DFT results

Within r²SCAN+rVV10, triclinic RuTa2Te4 (space group P-1, triclinic) is found to have an energy above hull of 11 meV/atom, a cohesive energy of 5.18 eV/atom, a states at Fermi level of 0.42 per eV per atom, an unenhanced Sommerfeld coefficient of 6.93 mJ/(mol K²), a density of 8.80 g/cm³ and a formation energy with spin-orbit coupling of -0.410 eV/atom.
Within r²SCAN, BaZn(CN2)2 (space group Pbca) is found to have an isochoric heat capacity (50 K) of 33.6 J/(mol K), an isochoric heat capacity (100 K) of 72.0 J/(mol K), an isochoric heat capacity (200 K) of 114.4 J/(mol K), an isochoric heat capacity (298 K) of 136.0 J/(mol K), an isochoric heat capacity (600 K) of 167.2 J/(mol K) and an isochoric heat capacity (1000 K) of 183.2 J/(mol K).
Within r²SCAN, hexagonal VTiCAs (space group P-6m2, hexagonal) is found to have an energy above hull of 7 meV/atom, a cohesive energy of 5.79 eV/atom, a states at Fermi level of 0.33 per eV per atom, an unenhanced Sommerfeld coefficient of 3.12 mJ/(mol K²) and a density of 6.19 g/cm³.
Within r²SCAN, rhombohedral Al4Ir2Rh (space group R-3m, rhombohedral) is found to have an energy above hull of 37 meV/atom, a cohesive energy of 5.84 eV/atom, a states at Fermi level of 0.44 per eV per atom, an unenhanced Sommerfeld coefficient of 7.21 mJ/(mol K²), a density of 9.57 g/cm³ and a formation energy with spin-orbit coupling of -0.959 eV/atom.
Within r²SCAN, BaPt2Sn2 (space group P21/m) is found to have an energy above hull of 0.0 meV/atom, a cohesive energy of 4.85 eV/atom, a states at Fermi level of 0.43 per eV per atom, an unenhanced Sommerfeld coefficient of 5.00 mJ/(mol K²), a density of 10.47 g/cm³ and a formation energy with spin-orbit coupling of -0.839 eV/atom.
orthorhombic RhCu2Te4 (space group Imma, orthorhombic) was studied in r²SCAN, where its energy above hull equals 60 meV/atom, its cohesive energy equals 3.38 eV/atom, its states at Fermi level equals 0.58 per eV per atom, its unenhanced Sommerfeld coefficient equals 9.66 mJ/(mol K²), its density equals 7.33 g/cm³ and its formation energy with spin-orbit coupling equals -0.193 eV/atom.
Within r²SCAN, Fe2CoPt5 (space group Pbam) is found to have an energy above hull of 0.0 meV/atom, a cohesive energy of 5.60 eV/atom, a states at Fermi level of 0.47 per eV per atom, an unenhanced Sommerfeld coefficient of 8.88 mJ/(mol K²), a density of 16.78 g/cm³ and a formation energy with spin-orbit coupling of -0.279 eV/atom.
rutile-type RuO2 (double counting: following, bands: pbesol, kelvin: 600) was studied in PBEsol+DMFT at 600 K with no U on the anions, paramagnetic, where its paramagnet's gap by DMFT equals 0.0 eV, its mass enhancement by DMFT equals 1.20, its electronic heat capacity coefficient γ by DMFT, per formula unit equals 5.1 mJ/(mol K²), its paramagnet's largest lasting local moment along one axis by DMFT equals 0.20 μB and its largest instantaneous local moment along one axis by DMFT equals 1.51 μB. When RuO2 (P42/mnm) is measured, the band gap is 0 eV (a metal, no gap) and the Sommerfeld coefficient is 5.13 mJ/(mol K²) (from 1.1 to 10 K, from the heat capacity, on a single crystal).
EuAl2CmO6 (space group Imm2) was studied in r²SCAN, where its energy above hull equals 8 meV/atom, its cohesive energy equals 6.39 eV/atom, its states at Fermi level equals 0.27 per eV per atom, its unenhanced Sommerfeld coefficient equals 0.77 ×10⁻⁴ k_B/K per atom, its density equals 8.71 g/cm³ and its net moment equals 13 μB per formula unit.
cubic AlPd24Y8 (space group Pm-3m, cubic) was studied in r²SCAN, where its energy above hull equals 0.0 meV/atom, its cohesive energy equals 5.01 eV/atom, its states at Fermi level equals 0.20 per eV per atom, its unenhanced Sommerfeld coefficient equals 15.2 mJ/(mol K²) and its density equals 9.62 g/cm³.
Within PBEsol+DMFT, tetragonal Al3IrFe2 (space group P4/mmm, tetragonal) is found to have an electronic heat capacity coefficient γ of 27.684 mJ/(mol K²).
Within r²SCAN, Y6Mg23Au (space group Fm-3m) is found to have an energy above hull of 9 meV/atom, a cohesive energy of 2.39 eV/atom, a states at Fermi level of 0.75 per eV per atom, an unenhanced Sommerfeld coefficient of 53.4 mJ/(mol K²), a density of 2.91 g/cm³ and a formation energy with spin-orbit coupling of -0.141 eV/atom.
Within r²SCAN, Y5PtCu4 (space group P4/mmm) is found to have an energy above hull of 46 meV/atom, a cohesive energy of 4.62 eV/atom, a states at Fermi level of 0.59 per eV per atom, an unenhanced Sommerfeld coefficient of 14.0 mJ/(mol K²), a density of 7.11 g/cm³ and a formation energy with spin-orbit coupling of -0.428 eV/atom.
Mo2C (space group R-3m) was studied in r²SCAN, where its superconducting gap equals 0.31 meV, its gap spread equals 49 %, its London penetration depth equals 40 nm, its coherence length equals 270 nm, its Sommerfeld coefficient with phonon enhancement equals 5.1 mJ/(K² mol of formula units) and its states of both spins at Fermi level equals 0.48 per eV per atom. Measurements on Mo2C (Pbcn) find a Sommerfeld coefficient of 5.61 mJ/(mol K²) (at a low temperature, from the heat capacity, on a polycrystal).
Zr2NiIr (space group Pmn21) was studied in r²SCAN, where its energy above hull equals 0.0 meV/atom, its cohesive energy equals 6.52 eV/atom, its states at Fermi level equals 0.84 per eV per atom, its unenhanced Sommerfeld coefficient equals 7.92 mJ/(mol K²), its density equals 10.2 g/cm³ and its formation energy with spin-orbit coupling equals -0.729 eV/atom.
YZrIn2 (space group Pmmm) was studied in r²SCAN, where its energy above hull equals 43 meV/atom, its cohesive energy equals 4.14 eV/atom, its states at Fermi level equals 0.53 per eV per atom, its unenhanced Sommerfeld coefficient equals 5.04 mJ/(mol K²) and its density equals 7.08 g/cm³.